CaNb2O11P2 [C2/c]
functional: HSE06
calculated direct band gap: 4.17 eV
calculated band gap including spin-orbit coupling: 4.15 eV

ZnSbBO5 [C2/c]
functional: r2SCAN
valence-band hole effective mass at an angle of 6° to the reciprocal axis a*: 1.4 m_0
m_h* (∥ b): 2.3 m_0
hole band mass in a direction inclined at 6° to [001]: 5.7 m_0

Co74Fe15Hf11 metallic glass
functional: r2SCAN
remark: a learned potential made the glass
harmonic phonon specific heat at 100 K: 0.201 J/(g K)
harmonic phonon specific heat at 150 K: 0.265 J/(g K)
harmonic phonon specific heat at 200 K: 0.296 J/(g K)
harmonic phonon specific heat at 250 K: 0.313 J/(g K)
harmonic phonon specific heat at 300 K: 0.323 J/(g K)
harmonic phonon specific heat at 400 K: 0.334 J/(g K)

Fm-3m lead selenide (100) deposited on P-3m1 hafnium disulfide (0001)
functional: r2SCAN+rVV10
work of separation W_sep: 0.355 J m⁻²
smallest cross-interface atomic separation: 3.39 Å
interface dipole (ID): -0.572 eV

NH4Cd2F5 [Pnma]
functional: r2SCAN
calculated direct band gap: 4.50 eV
calculated band gap including spin-orbit coupling: 4.39 eV

PtBiSbO6 [P-31c]
functional: HSE06
calculated direct band gap: 2.92 eV
calculated band gap including spin-orbit coupling: 2.64 eV
calculated minimum direct band gap with spin-orbit coupling: 2.68 eV

AgMgCaGe2 [I-4m2]
functional: r2SCAN
Ge NQCC (absolute value): 30.9 MHz
frequency of the uppermost Ge NQR line: 5.09 MHz

ZnCdCa3As2S2 [R-3m]
functional: r2SCAN+rVV10
magnetic moment per atom: 0.00 μB/atom

Pt2SrB [P6_222]
functional: r2SCAN
Sr-4d N(E_F) per eV per Sr atom: 0.40
Pt-5d N(E_F) per eV per Pt atom: 0.29
B-2p N(E_F) per eV per B atom: 0.51

AlGaCa2O5 [Ima2], T = 600 K
functional: r2SCAN
phonon frequency at which cumulative κ_lat reaches 50% of the total: 76 1/cm
phonon frequency at which cumulative κ_lat reaches 90% of the total: 457 1/cm

Al3CoTa2 [R-3m]
functional: r2SCAN
shear modulus of elasticity: 131 GPa
Young's modulus E: 317 GPa
Poisson's ratio (μ): 0.21
volumetric mass density: 9.49 g/cm³
B: 180 GPa
universal elastic anisotropy index: 0.01

MgCd3SeS3 [Amm2]
functional: evGW@r2SCAN
calculated bandgap energy: 2.63 eV

AlGa2Hf2 (100) surface [Fdd2], 4.7 Å thin film
functional: HSE03
remark: doubtful: it includes the strain energy of another functional's geometry
surface energy σ: 1.72 J m⁻²

Sr2LaRuO6 [P21/c]
functional: r2SCAN
La 5d PDOS per atom integrated over occupied states: 1.3
barycentre of the filled part of the La 5d band referenced to the valence band edge E_v: -2.82 eV
La 4f PDOS per atom integrated over occupied states: 0.3
barycentre of the filled part of the La 4f band referenced to the valence band edge E_v: -1.82 eV
Ru 4d PDOS per atom integrated over occupied states: 5.5
barycentre of the filled part of the Ru 4d band referenced to the valence band edge E_v: -3.98 eV

AgPd2Se [Cmcm]
functional: r2SCAN
ε″ (interband, 3 eV): 9.1
ε″ (interband, 5 eV): 5.1

MgTe [Fm-3m]
functional: PET-OMat-S+D3(BJ) (machine-learned potential)
cell volume per atom: 25.4 Å^3/atom
measured: MgTe (P63mc): volume = 33.00 Å³/atom (diffraction)